Computed values

Task: estimate the HSE06 + SOC result for holes in Ga₂Al₄O₉ (space group No. 165).
Answer: absolute Seebeck coefficient S(T = 600 K) at doping level N = 1e+18 cm⁻³ 809 μV K⁻¹, absolute Seebeck coefficient S(T = 600 K) at doping level N = 1e+19 cm⁻³ 611 μV K⁻¹, absolute Seebeck coefficient S(T = 600 K) at doping level N = 1e+20 cm⁻³ 413 μV K⁻¹ and absolute Seebeck coefficient S(T = 600 K) at doping level N = 1e+21 cm⁻³ 218 μV K⁻¹

Task: estimate the HSE06 result for SrZnO2 (space group Pnma).
Answer: calculated electronic band gap 3.85 eV
Experimentally, SrZnO2 (Pnma) has a band gap of 3.95 eV (nanostructure, optical absorption edge).

Task: estimate the r2SCAN result for LaY₃O₆ (space group No. 5).
Answer: √⟨u_a²⟩ of O at 298 K 0.079 angstrom, u_rms(O) along b at 298 K 0.079 angstrom and square root of the c-axis mean-square displacement (MSD) of O at 298 K 0.079 angstrom

Task: estimate the r2SCAN result for LaFeBN (space group No. 129).
Answer: mean atoms-in-molecules (AIM) charge on La 1.72 e, mean atoms-in-molecules (AIM) charge on Fe 0.12 e, mean atoms-in-molecules (AIM) charge on B 0.20 e and mean atoms-in-molecules (AIM) charge on N -2.05 e

Q: What does r2SCAN+rVV10 give for NiAs-type TiAs (space group P63/mmc) (no spin)?
A: The mean atomic volume is 17.5 Å3/atom.

Task: estimate the r2SCAN result for Pt₃Zn/6H-SiC(0001).
Answer: interfacial energy 0.06 J/m^2

Q: What does rev-vdW-DF2 give for Mo₃TeSSe₄ (space group No. 8)?
A: The reciprocal of the direction-averaged inverse hole effective mass is 1.081 m_0 and the formation energy referenced to the Cm phases of Mo₃S₂Se₄ and Mo₃Te₂Se₄ is 0.208 meV atom⁻¹.

Q: What does r2SCAN+rVV10, averaged at 300 K give for NaAgGaAlO₄ (space group No. 7)?
A: The direction-averaged hole mass is 2.03 m_0.

Q: What does r2SCAN give for a neutral vacancy on the Si sublattice in Ca₂AuZn₄Si₃ (space group No. 115) (site 1b at 0.5 0.5 0, Si-rich) (remark: ends as Zn on Si's site beside a vacancy of Zn)?
A: The formation energy before relaxation is 1.13 eV.

Task: estimate the r2SCAN+rVV10 result for SrCaRu (space group C2/m).
Answer: Ca quadrupolar coupling constant C_Q (absolute value) 2.78 MHz, max. NQR freq. (Ca) 0.571 MHz, principal component of the electric field gradient at the ruthenium site 9.20 ×10²¹ V/m², electric field gradient asymmetry η at the ruthenium nucleus 0.24, Ru quadrupolar coupling constant C_Q (absolute value) 102 MHz and max. NQR freq. (Ru) 30.4 MHz

Q: What does r2SCAN give for YHfCu₂ (space group No. 123)?
A: The mean atomic volume is 18.7 Å3/atom.

Q: What does r2SCAN give for NaYCu₂Sb₂ (space group No. 164)?
A: The principal component of the electric field gradient at the sodium site is -0.09 ×10²¹ V/m², the electric field gradient asymmetry η at the sodium nucleus is 0.00, the Na quadrupolar coupling constant C_Q (absolute value) is 0.236 MHz, the max. NQR freq. (Na) is 0.118 MHz, the principal component of the electric field gradient at the yttrium site is 0.38 ×10²¹ V/m² and the electric field gradient asymmetry η at the yttrium nucleus is 0.00.

Task: estimate the r2SCAN+rVV10 result for BaCaIrGa (space group R3m).
Answer: shortest Ir–Ga distance 2.49 angstrom, shortest Ca–Ga distance 3.06 angstrom and shortest Ba–Ir distance 3.33 angstrom

Q: What does r2SCAN+rVV10 give for P-3m1 TiS2(0001) on Fm-3m GeTe(100)?
A: The work of separation is 0.424 J/m^2, the shortest interatomic distance across the interface is 2.50 angstrom and the interfacial dipole shift is 1.37 eV.

Q: What does r2SCAN give for La₂YCoIn (space group No. 123)?
A: The mean atomic volume is 28.8 Å3/atom.

Task: estimate the r2SCAN result for Rh₂VAl (space group No. 139).
Answer: product of resistivity and electron mean free path along the least favourable axis 26.0 ×10⁻¹⁶ Ω m² and current spin polarization -11 %